Computed values

Within r2SCAN+rVV10, ScGaS3 (P-3m1) is found to have a theoretical band gap of 1.4 eV. Within HSE06 hybrid DFT, TiVO4 (P212121) is found to have a largest atomic moment of 0.81 μB, a magnetisation of 0.22 T and a lead of parallel spins over the best other order of 3 meV per magnetic atom. In experiments on unstrained TiO2 (P42/mnm), the volume is 10.41 Å³/atom (diffraction). Within GFN1-xTB (tight binding), TiO2(B) (C2/m) (+0.8% biaxial strain in the (001) plane) is found to have a volume of 11 Å³ per atom. Within r2SCAN+rVV10, La3I (P-6m2) (remark: the magnetic order is undecided) is found to have a largest atomic moment of 0.38 μB, a magnetisation of 0.14 T, a size of the spin polarisation at Fermi level of 9 % and a lead of parallel spins over the best other order of 0.0 meV per magnetic atom.